According to r2SCAN+rVV10, Cu$_{2}$ZnGeTe$_{4}$ (I$\bar{4}$2m) has a heat capacity at constant volume (50 K) of 81.6 J/(mol K), a heat capacity at constant volume (100 K) of 145.6 J/(mol K), a heat capacity at constant volume (200 K) of 183.2 J/(mol K), a heat capacity at constant volume (298 K) of 192.0 J/(mol K), a heat capacity at constant volume (600 K) of 197.6 J/(mol K) and a heat capacity at constant volume (1000 K) of 199.2 J/(mol K).

According to PBEsol+DMFT, Ti$_{2}$Ag (I4/mmm) has a γ$_{el}$ of 4.869 mJ/(mol K²).

According to r²SCAN, AuIn2 (Fm-3m) has an average linear thermal expansion coefficient at 300 K of 19.52 ×10⁻⁶ K⁻¹, a thermodynamic Grüneisen parameter γ$_{th}$ at 300 K of 2.255, a C$_{P}$(T = 300 K) of 77.07 J/(mol K) and an entropy at 298.15 K of 140.76 J/(mol K).

According to r²SCAN, Y$_{3}$NiGa$_{2}$ (Pnma) has a ΔE$_{hull}$ of 23 meV/atom, a cohesive energy of 4.39 eV per atom, a DOS at E$_{F}$ of 0.78 per eV per atom, a bare Sommerfeld coefficient of 11.04 mJ/(mol K²) and a ρ of 5.63 g/cc.

At the r²SCAN level, V$_{2}$CrCo (P4/mmm) shows a ΔE$_{hull}$ of 48 meV/atom, a cohesive energy of 4.46 eV per atom, a DOS at E$_{F}$ of 0.84 per eV per atom, a bare Sommerfeld coefficient of 7.88 mJ/(mol K²) and a ρ of 7.30 g/cc.

At the PBEsol+DMFT level, SrPdAuSi2 (I-4m2) (-2.4% uniaxial strain along [110]) shows a γ$_{el}$ of 4.865 mJ/(mol K²).

According to r²SCAN, BaPt$_{2}$O$_{4}$ (I4$_{1}$/a) has a ΔE$_{hull}$ of 37 meV/atom, a cohesive energy of 4.92 eV per atom, a DOS at E$_{F}$ of 0.48 per eV per atom, a bare Sommerfeld coefficient of 7.98 mJ/(mol K²), a ρ of 9.50 g/cc and an E$_{form}$ (SOC) of -1.408 eV per atom.

At the r2SCAN+rVV10 level, BaPdBi (P6$_{3}$/mmc) shows a ΔE$_{hull}$ of 6 meV/atom, a cohesive energy of 3.91 eV per atom, a DOS at E$_{F}$ of 0.88 per eV per atom, a bare Sommerfeld coefficient of 6.18 mJ/(mol K²), a ρ of 8.03 g/cc and an E$_{form}$ (SOC) of -0.829 eV per atom.

According to GGA-PBEsol, Bi2O2Se (I4/mmm) (at 2.5 GPa) has an entropy at 298.15 K of 164.45 J/(mol K). In the lab, Bi2O2Se (I4/mmm) shows a standard entropy of 179.9 J/(mol K) (298 K, temperature dependence of measured decomposition pressure).

According to PBEsol+DMFT, RuPd2Pt6 (Immm) has a γ$_{el}$ of 55.413 mJ/(mol K²).

At the r²SCAN level, amorphous Co$_{62}$B$_{14}$P$_{24}$ (at.%) (remark: a learned potential made the glass) shows a vibrational entropy (300 K) of 2.83 k_B per atom and a zero-point energy of 51.9 meV/atom.

According to PBEsol, harmonic, stannite Cu$_{2}$CdSnS$_{4}$ (element: Sn) has an edge ratio ν$_{high}$/ν$_{low}$ of the lowest-frequency vibrational band gap calculated with PBEsol (1 if no gap opens) of 1.56, a zero-point vibrational energy calculated with PBEsol of 35.0 meV/atom, a harmonic lattice entropy at 298 K from PBEsol phonons of 268.0 J/(mol K), a normalized first moment of the Sn partial phonon DOS (PBEsol) of 136 cm-1, a Sn-sublattice mean force constant with the PBEsol functional of 193 N/m and a Sn RMS thermal displacement per Cartesian direction at 0 K from PBEsol of 0.0391 Å.

According to r²SCAN, SrAuZn$_{2}$Sn (Imm2) has a ΔE$_{hull}$ of 59 meV/atom, a cohesive energy of 2.75 eV per atom, a DOS at E$_{F}$ of 0.41 per eV per atom, a bare Sommerfeld coefficient of 4.85 mJ/(mol K²), a ρ of 7.93 g/cc and an E$_{form}$ (SOC) of -0.472 eV per atom.

At the r²SCAN level, YAgTe2O8 (I-4) shows a heat capacity at constant volume (50 K) of 52 J/(mol K), a heat capacity at constant volume (100 K) of 118 J/(mol K), a heat capacity at constant volume (200 K) of 194 J/(mol K), a heat capacity at constant volume (298 K) of 233 J/(mol K), a heat capacity at constant volume (600 K) of 277 J/(mol K) and a heat capacity at constant volume (1000 K) of 290 J/(mol K).

At the r²SCAN level, Ru4Hf3Si (Im-3m) shows an average linear thermal expansion coefficient at 300 K of 6.804 ×10⁻⁶ K⁻¹, a thermodynamic Grüneisen parameter γ$_{th}$ at 300 K of 1.853, a C$_{P}$(T = 300 K) of 189.84 J/(mol K) and an entropy at 298.15 K of 248.80 J/(mol K).

At the r2SCAN+rVV10 level, LaYSe2 (P4/mmm) shows a ΔE$_{hull}$ of 50 meV/atom, a cohesive energy of 5.61 eV per atom, a DOS at E$_{F}$ of 0.58 per eV per atom, a bare Sommerfeld coefficient of 5.44 mJ/(mol K²) and a ρ of 6.16 g/cc.